hexagonal CaHfS$_{2}$ (P6$_{3}$/mmc) was studied in r²SCAN, where its density equals 6.12 g/cm³ and its cohesive energy E$_{c}$ equals 5.50 eV atom⁻¹. rock-salt ScSe (Fm$\bar{3}$m) was studied in PBEsol, where its average DOS within approximately ±0.2 eV of the Fermi level equals 0.581 states/eV per atom, its average Fermi velocity equals 6.827 10⁵ m/s, its G$_{VRH}$ equals 44.12 GPa, its Young's modulus (Voigt–Reuss–Hill average) equals 114.0 GPa, its C$_{11}$ equals 222.6 GPa and its C$_{12}$ equals 26.11 GPa. Within PBE0@PBE, trigonal Al$_{2}$TeSe (P3m1) is found to have a theoretical band gap E$_{g}$ of 2.31 eV. Within PBE, TiNI (Pmmn) is found to have a density of 4.41 g/cm³, a formation energy ΔE$_{cp}$ relative to the most competing phases of 21 meV per atom, a cohesive energy E$_{c}$ of 5.12 eV atom⁻¹ and a DOS at E$_{F}$ of 0.02 per eV per atom. Within r²SCAN, HoScO3 (Pnma) is found to have a clamped-ion dielectric permittivity ε(∞) of 4.35, a min. optical phonon freq. (Γ point) of 78 cm⁻¹, a max. Gamma-point phonon frequency (incl. LO/TO splitting) of 705 cm⁻¹ and a mean polar phonon frequency of 158 cm⁻¹. Within PBEsol+DMFT at 600 K with a fixed double counting, Mn2ZnPo4 (Fd-3m) (double counting: fixed, kelvin: 600) is found to have a magnetic-ion character at the poorer band edge in DMFT, set to 0 if gapless or if a wide band determines the gap of 0.0 %. Within a learned potential, on a structure that the potential relaxed and DFT didn't, monoclinic Li$_{3}$BO$_{3}$ (Pc) is found to have an equilibrium volume V$_{0}$ from ML force field relaxation only (no DFT relaxation) of 9.00 Å3/atom, a ΔE$_{f}$ with both energy and relaxation from an ML potential instead of DFT of -2.472 eV atom⁻¹ and a machine-learned force field energy above the hull of competing phases (MLFF-optimised geometry, not optimised by DFT) of 67 meV per atom. Measurements on Li3BO3 (P21/c) find a volume of 8.74 Å³/atom (diffraction). Within PBEsol, the (001) surface of ZrSi2 (Fddd) (11.2 Å film) is found to have an average DOS within approximately ±0.2 eV of the Fermi level of 0.465 states/eV per atom. Within r²SCAN, cubic Cs$_{3}$CoF$_{6}$ (Fm$\bar{3}$m) is found to have a density of 4.77 g/cm³, a formation energy ΔE$_{cp}$ relative to the most competing phases of -21 meV per atom and a cohesive energy E$_{c}$ of 3.94 eV atom⁻¹. orthorhombic NaSrPd$_{4}$ (Cmmm) was studied in r²SCAN, where its density equals 7.31 g/cm³, its cohesive energy E$_{c}$ equals 3.57 eV atom⁻¹ and its DOS at E$_{F}$ equals 0.459 per eV per atom. rhombohedral Pb$_{2}$CdSn$_{2}$Te$_{5}$ (R$\bar{3}$m) (temperature: 600) was studied in self-consistent phonons (a learned potential corrected by r²SCAN+rVV10, on DFT's structure as the potential relaxed it when warm), where its dynamical stabilization temperature (SCPH, r2SCAN-corrected potential) equals 0.0 K. Within r²SCAN, Rh$_{2}$O$_{3}$(II) is found to have a bulk modulus K of 263 GPa. Within r²SCAN+rVV10, trigonal Tl$_{2}$S (P$\bar{3}$m1) is found to have a density of 8.13 g/cm³, a cohesive energy E$_{c}$ of 2.99 eV atom⁻¹ and a DOS at E$_{F}$ of 0.064 per eV per atom. Experiment gives Tl2S (R-3) a density of 8.39 g/cm³ (298 K) and a cohesive energy of 2.52 eV per atom (heats of formation). Within r²SCAN, cubic HfMnRh$_{2}$ (Fm$\bar{3}$m) is found to have a density of 11.66 g/cm³, a cohesive energy E$_{c}$ of 5.95 eV atom⁻¹ and a DOS at E$_{F}$ of 0.26 per eV per atom. Within a learned potential, Reuss's bound at 300 K, on a structure that the potential relaxed and DFT didn't, cubic La$_{3}$Ni$_{3}$Sb$_{4}$ (I$\bar{4}$3d) is found to have a MLIP-predicted bulk modulus (Reuss average) at 300 K of 79.7 GPa. tetragonal CsAgI$_{2}$ (I$\bar{4}$m2) was studied in r²SCAN+rVV10, where its total magnetic moment per atom equals 0.00 μB/atom. Ba2HgBr6 (Fm-3m) was studied in r²SCAN, where its ΔH$_{f}$ equals -1.72 eV atom⁻¹. Within PET-MAD-S 1.6 (machine-learned potential), rutile MgF2 (P42/mnm) (-2% uniaxial strain along [001]) is found to have an atomic volume of 10.7 Å3/atom. Measurements on unstrained MgF2 (P42/mnm) find a volume of 10.73 Å³/atom (diffraction). Within PBE, orthorhombic Mg$_{6}$Pd (Cmcm) is found to have an atomic volume of 21.1 Å3/atom. Within linear response in PBEsol, hexagonal TlInBi (P6$_{3}$/mmc) is found to have an electron-phonon coupling parameter λ$_{el}$-ph of 1.08. Within r²SCAN, Gd2Pd2Pt5 (C2/m) is found to have a theoretical band gap E$_{g}$ of 0.00 eV. Within r²SCAN, with faces that a learned potential relaxed and DFT didn't, trigonal RePt$_{2}$Au$_{2}$ (P$\bar{3}$m1) (face: (0 0 1)) is found to have a formation energy of a 5 nm nanoparticle from MLIP-relaxed slabs (no DFT relaxation) of 0.232 eV atom⁻¹. Heusler HfPd$_{2}$Al (Fm$\bar{3}$m) (P = 16 GPa) was studied in LDA, where its lowest ω$_{opt}$(Γ) (< 0 if imaginary) equals 108.8 cm⁻¹. tetragonal BaSrTi$_{2}$O$_{6}$ (P4mm) was studied in GW (G₀W₀@PBE), where its theoretical minimum direct band gap equals 3.704 eV. In experiments on BaSrTi2O6 (alloy, Pm-3m), the smallest direct gap is 3.96 eV (film, optical transmittance).